Ir3Pt9Al4 (Amm2); r2SCAN meta-GGA; average volume per atom: 14.6 Å^3/atom
ZnMnAl4Se8 (#5); r2SCAN meta-GGA; average volume per atom: 24.6 Å^3/atom
NaTlN (#12); r2SCAN meta-GGA; average volume per atom: 21.0 Å^3/atom
FeNi2Te4 (#12), at 7.5 GPa; N12; average volume per atom: 17.6 Å^3/atom
P2S2Se (#166); rev-vdW-DF2; average volume per atom: 19.1 Å^3/atom
La2Si2O7 (#12); GGA-PBEsol; average volume per atom: 14.5 Å^3/atom; vs observed: La2Si2O7 (P-1): volume 13.17 Å³/atom (diffraction)
MnRh2Ga (#225), +1.5% uniaxial strain along [001]; r2SCAN+rVV10; average volume per atom: 13.6 Å^3/atom
BaZnO2 (#152); r2SCAN+SOC; average volume per atom: 16.8 Å^3/atom; vs observed: volume 17.00 Å³/atom (diffraction)